Formula, Symmetry, Case, lab value, Functional, Remark, Result
Li8N2Te, "I41md, #109", "Li vacancy (V_{Li}), Wyckoff position 16c at (0.19, 0.25, 0.55)", -, r²SCAN with HSE06 band edges, further charges may be stable, zero-phonon line for electron capture in charge state 0 2.74 eV; E_rel (e⁻ capture at q = 0) 0.45 eV; mean phonon energy E_ph for capture of an electron by the 0 charge state 65 meV; lower-bound estimate of the Huang–Rhys parameter S for electron trapping in charge state 0 7.0; classical electron capture barrier for charge state 0 2.89 eV; peak photon energy emitted if electron capture by the 0 charge state is radiative 2.29 eV
Mn2Ni5As3, "Cmc21, #36", -, -, DFT (r2SCAN), -, maximum ρλ over the transport axes 42.0 ×10⁻¹⁶ Ω m²; current spin polarisation P 46 %
calcite-type MgCO3, -, -, "bulk modulus = 103 GPa (calcite structure, powder, 300 K, high-pressure synchrotron XRD)", DFT-PBE, -, bulk modulus K 103 GPa
ordered Mg0.5Cd0.5Te, "Pmc21, #26", "Mg interstitial migration, ion charge: 2, path: the easiest", -, HSE06 on a learned potential's paths, -, migration energy 0.43 eV
ZrIr2SiGe, "I4mm, #107", -, -, DFT (r2SCAN), -, electronic density of states near the Fermi level (within about 0.4 eV) 0.340 states/eV per atom
ZrNbZn4, "F-43m, #216", -, -, DFT (r2SCAN), -, average Zr Bader charge 1.30 e; average Nb Bader charge 0.49 e; average Zn Bader charge -0.45 e
Au3AlGa2O6, "C2/m, #12", -, -, DFT (LDA), -, formation energy -1.7 eV/atom
Heusler Fe2VGe, -, "double counting: fixed, bands: pbesol, kelvin: 600", -, PBEsol+DMFT at 600 K with a fixed double counting, -, relative DMFT spectral weight of the magnetic ions at the poorer gap edge (taken as 0 for no gap or a gap set by a wide band) 0.00 %
Mn4SnTe8, "R-3m, #166", -, -, r²SCAN+rVV10, -, total DOS at the Fermi energy calculated with SOC 0.44 per eV per atom
Mg3B7O13S, "I-4c2, #120", -, -, hybrid DFT (HSE06), -, theoretical minimum direct band gap 2.08 eV
MoSeS, "P-6m2, #187", electrons as charge carriers, -, HSE06+SOC, -, "Seebeck coefficient (1e+18 cm⁻³ doping, 900 K) -501 μV K⁻¹; Seebeck coefficient (1e+19 cm⁻³ doping, 900 K) -421 μV K⁻¹; Seebeck coefficient (1e+20 cm⁻³ doping, 900 K) -226 μV K⁻¹; Seebeck coefficient (1e+21 cm⁻³ doping, 900 K) -71 μV K⁻¹"
amorphous La2O3, -, interstitial Cl, -, hybrid DFT (HSE06), this method failed its lab check; a learned potential made the glass, σ of ε(0/-1) − E_VBM over sites 0.13 eV
Cs2KReO4, "I-4, #82", -, -, DFT (r2SCAN), -, electron effective mass m* 1.30 m0
ordered Zr0.5Ti0.5Se2, "P2/m, #10", electrons as charge carriers, -, r²SCAN+SOC, "The undoped crystal's own electrons and holes change the coefficient by 10 μV/K or more up to 10²⁰ per cm³ at 300 K, up to 10²⁰ at 600 K and up to 10²¹ at 900 K, and the second set's often at heavier doping and lower temperature too. Those values, of which some even have their sign reversed, hang on the overlap, and on giving electrons and holes the same relaxation time. r2SCAN can close a real gap. HSE06 gives these bands a gap of 0.23 eV", "Seebeck coefficient (1e+18 cm⁻³ doping, 300 K) 18 μV K⁻¹; Seebeck coefficient (1e+19 cm⁻³ doping, 300 K) 5 μV K⁻¹; Seebeck coefficient (1e+20 cm⁻³ doping, 300 K) -88 μV K⁻¹; Seebeck coefficient (1e+21 cm⁻³ doping, 300 K) -73 μV K⁻¹"
SeO2, "P42/mbc, #135", -, "a = 8.35, c = 5.05 Å (tetragonal)", rVV10, -, length of lattice vector a 8.378 Å; lattice parameter c 5.186 Å
InGaAlN3, P3m1, "-3% biaxial strain in the (11-20) plane, other dimensions held", -, BLYP, -, theoretical band-gap energy 1.1 eV
La2PtAs2, "P63/mmc, #194", -, -, PET-OMAD-S (machine-learned potential), -, formation energy -1.4 eV/atom
Ag7S5, C2/m, -, -, DFT (r2SCAN), -, reflectance dip wavelength 480 nm; reflectance R(λ_dip) 16 %
Li3AmO4, "I4/mmm, #139", -, -, DFT (r2SCAN), -, magnitude of the Am spin magnetic moment with spin-orbit coupling 3.55 μB
Li3NbO4, "P2/c, #13", valence-band holes, -, r²SCAN+SOC, -, peak thermoelectric power factor per relaxation time at 300 K 17 ×10¹⁰ W/(m K² s); peak thermoelectric power factor per relaxation time at 600 K 28 ×10¹⁰ W/(m K² s); peak thermoelectric power factor per relaxation time at 900 K 33 ×10¹⁰ W/(m K² s)
zinc-blende GeSi, F-43m, Mg on Ge's site, -, r²SCAN with HSE06 band edges, -, zero-phonon line for electron capture in charge state 0 0.71 eV; E_rel (e⁻ capture at q = 0) 0.09 eV; mean phonon energy E_ph for capture of an electron by the 0 charge state 37 meV; lower-bound estimate of the Huang–Rhys parameter S for electron trapping in charge state 0 2.5; classical electron capture barrier for charge state 0 0.99 eV; peak photon energy emitted if electron capture by the 0 charge state is radiative 0.61 eV
Na2ZrGe2O7, "P-1, #2", for T = 300 K, -, DFT (r2SCAN), -, frequency below which phonons contribute 50% of κ_L 64 cm⁻¹; frequency below which phonons contribute 90% of κ_L 292 cm⁻¹
C22H27Cl2NSn, "C2, #5", -, -, r²SCAN+rVV10, -, volume 10 Å³ per atom
γ-Zn3(PO4)2, -, "neutral Zn vacancy (V_{Zn}), Wyckoff position 4e at (0.04, 0.14, 0.62), Zn-rich limit", -, DFT (r2SCAN), -, formation energy before geometry optimization 7.23 eV; ΔM_net 2 μB